First-principles data

TlInCl2F4 (space group C2/m) was studied in r²SCAN+D3(BJ)-ATM, where its static relative permittivity equals 9.
Within HSE06, CsSr2TaO5 (space group Immm) is found to have a calculated E_g of 4.9 eV.
Within r2SCAN, CsAsO3 (space group P2_1/c) is found to have a mean Bader charge on cesium atoms of 0.91 e, a mean Bader charge on arsenic atoms of 2.75 e and a mean Bader charge on oxygen atoms of -1.22 e.
PtCuAl (space group Imm2) was studied in PET-OMat-S (machine-learned potential), where its min. optical phonon freq. at Γ (imag. as negative) equals 119.6 1/cm.
WRh4Ir2 (space group C2/m) was studied in r2SCAN, where its formation energy equals -0.2 eV per atom.
MgCu2SiS4 (space group Pmn2_1) (under biaxial strain of +1% in the (001) plane) was studied in r²SCAN+D4, where its ε_∞ (isotropic average) equals 5.991 and its long-wavelength index of refraction (isotropic average) equals 2.448.
Within HSE06, ZnInF3(0 4 1) (space group Cmcm) (outermost layer F, subsurface In, Zn, F and F, from the bulk band edges) is found to have a surface electron affinity of 4.7 eV.
Holes in orthorhombic germanium monosulfide (space group Pnma) was studied in r²SCAN+SOC, where its peak thermoelectric power factor per relaxation time at 300 K for a thermopower magnitude of 100 μV/K or more equals 6.0 ×10¹⁰ W/(m K² s).
Within rVV10, Hf3Zr2SSe9 (space group Cm) is found to have a harmonic mean of the directional hole effective masses of 0.587 mₑ, a polycrystalline shear modulus in the Voigt-Reuss-Hill approximation of 22.94 GPa, a Hill-averaged Young's modulus of 56.74 GPa and a Poisson's ratio (Hill) of 0.237.
glassy Si0.6N0.4:H (10 at.% H, 2.268 g/cc) was studied in r²SCAN+rVV10 (remark: a learned potential made the glass), where its Young's modulus equals 130.120 GPa, its mean coordination equals 3.573, its average distance between bonded atoms equals 1.960 angstrom, its ΔE_form equals -0.532 eV per atom and its pressure (p) equals -4.134 GPa.
Ce5Ga3 (space group I4/mcm) was studied in r2SCAN, where its formation energy equals -0.5 eV per atom.
Within r²SCAN+rVV10, the AlInAs2(112) [P-4m2] [zincblende (110)]/WSe2(0001) [P6_3/mmc] interface is found to have an interfacial work of separation of 0.25 J m-2, a shortest interatomic distance across the interface of 3.42 angstrom and an interface dipole Δ of 0.05 eV.
Within r2SCAN, V12CrGa3 (space group Pmmm) is found to have a logarithmic volume derivative of the magnetic moment of 4.17 and a bulk modulus B of 172 GPa.
ScPb2NbO6 (space group Amm2) was studied in r2SCAN, where its volume equals 14 Å³/atom.
Within r²SCAN+SOC, electrons in LaAlTe2 (space group Pm) (remark: The undoped crystal's own electrons and holes change the coefficient by 10 μV/K or more up to 10¹⁸ per cm³ at 600 K and up to 10¹⁹ at 900 K, and the second set's often at heavier doping and lower temperature too. Those values, of which some even have their sign reversed, hang on the gap, and on giving electrons and holes the same relaxation time. r2SCAN usually makes a gap too narrow. HSE06 gives these bands a gap of 0.56 eV) is found to have a thermoelectric power (TEP) at 600 K with doping of 1e+18 per cubic centimetre of -421 μV K⁻¹, a thermoelectric power (TEP) at 600 K with doping of 1e+19 per cubic centimetre of -379 μV K⁻¹, a thermoelectric power (TEP) at 600 K with doping of 1e+20 per cubic centimetre of -206 μV K⁻¹ and a thermoelectric power (TEP) at 600 K with doping of 1e+21 per cubic centimetre of -93 μV K⁻¹.
Within r2SCAN, MgPd4Zn2Ge (space group P4/mmm) is found to have a calculated E_g of 0.0 eV.
Within r²SCAN+rVV10, glassy arsenic-selenium (12 at.% As and 88 at.% Se) (remark: a learned potential made the glass; this method failed its lab check; its conductivities tend to be low) is found to have an Allen–Feldman thermal conductivity κ_AF at T = 100 K of 0.127 W m⁻¹ K⁻¹, an Allen–Feldman thermal conductivity κ_AF at T = 150 K of 0.133 W m⁻¹ K⁻¹, an Allen–Feldman thermal conductivity κ_AF at T = 200 K of 0.135 W m⁻¹ K⁻¹, an Allen–Feldman thermal conductivity κ_AF at T = 250 K of 0.137 W m⁻¹ K⁻¹, an Allen–Feldman thermal conductivity κ_AF at T = 400 K of 0.138 W m⁻¹ K⁻¹ and an Allen–Feldman thermal conductivity κ_AF at T = 500 K of 0.138 W m⁻¹ K⁻¹.
OsSbSe (space group P2_1/c) was studied in r2SCAN, where its ratio of bulk to shear moduli (K/G) equals 1.49, its speed of longitudinal sound waves equals 5.08 km/s, its shear-wave speed c_s equals 3.02 km/s, its average elastic wave velocity v_m equals 3.35 km/s, its characteristic Debye temperature Θ equals 366 K and its amorphous limit of the lattice thermal conductivity equals 0.84 W m⁻¹ K⁻¹.
Within AM05, HfNb2Sb (space group Cmcm) is found to have a density of states N(E) averaged over approximately E_F ± 0.2 eV of 0.708 states/eV per atom.
Within r2SCAN, MgSiAsP (space group I2_12_12_1) (superlattice with a 1 + 1 repeat) is found to have a volume of 22 Å³/atom.
Hf3BN2 (space group Immm) was studied in r2SCAN, where its a-axis length equals 3.266 angstrom, its unit-cell edge length b equals 4.596 angstrom, its unit-cell parameter c equals 9.800 angstrom, its mass density equals 12.96 g/cm³ and its mean distance to the closest neighbouring atom equals 2.298 angstrom.
La3ZrN4 (space group R-3m) was studied in r2SCAN, where its calculated E_g equals 0.0 eV.
YbRhB4 (space group Pbam) was studied in r2SCAN, where its elastic stiffness constant C11 equals 465 GPa, its elastic stiffness constant C12 equals 99.5 GPa, its elastic stiffness constant C13 equals 102 GPa, its elastic stiffness constant C22 equals 467 GPa, its elastic stiffness constant C23 equals 103 GPa and its elastic stiffness constant C33 equals 388 GPa.
BeCdSi2P4 (space group I-4) was studied in LDA, where its volume equals 18 Å³/atom.
the CoF2(101) [P4_2/mnm]/SnO2(101) [P4_2/mnm] interface, lattice match 3 was studied in r²SCAN+rVV10, where its interfacial work of separation equals 2.62 J m-2, its shortest interatomic distance across the interface equals 1.97 angstrom and its interface dipole Δ equals -0.310 eV.
Within r2SCAN, Y3Ni6Sn5 (space group Immm) is found to have an Y 4d contribution to N(E_F) in states per eV per Y atom of 0.86, a Ni 3d contribution to N(E_F) in states per eV per Ni atom of 0.84, a Sn 5s contribution to N(E_F) in states per eV per Sn atom of 0.048 and a Sn 5p contribution to N(E_F) in states per eV per Sn atom of 0.48.
Experiment gives NbC (Fm-3m) a volume of 11.16 Å³/atom (diffraction). niobium(IV) carbide (space group Pm-3m) was studied in r²SCAN+rVV10, where its volume equals 14 Å³/atom.
Within PET-OMat-S (machine-learned potential), V3W3Ge2 (space group R32) is found to have a bulk modulus K of 216 GPa.
Ir6Pt4NiPd (space group P-1) was studied in PBEsol, where its volume equals 14 Å³/atom.
melt-quenched amorphous Ta7C3 was studied in r2SCAN (remark: a learned potential made the glass), where its specific heat capacity in the harmonic approximation at 500 K equals 0.177 J/(g K) and its specific heat capacity in the harmonic approximation at 600 K equals 0.181 J/(g K).
Ti3NiIr2InAl2 (space group Amm2) was studied in r2SCAN, where its unscreened intraband plasma energy equals 1.39 eV, its lowest bare plasma energy over all polarisations equals 0.84 eV, its energy of the lowest plasmon mode equals 14.78 eV, its solar absorptivity of the opaque material equals 42 %, its T_vis of a 10 nm film equals 19 % and its spectral extent of optical hyperbolicity equals 0.00 eV.
BaSr4S5 (space group Immm) (calculated at 300 K) was studied in r²SCAN+rVV10, where its κ_L,a equals 7.3 W m⁻¹ K⁻¹, its κ_L,b equals 7.1 W m⁻¹ K⁻¹ and its lattice thermal conductivity along the c axis equals 5.4 W m⁻¹ K⁻¹.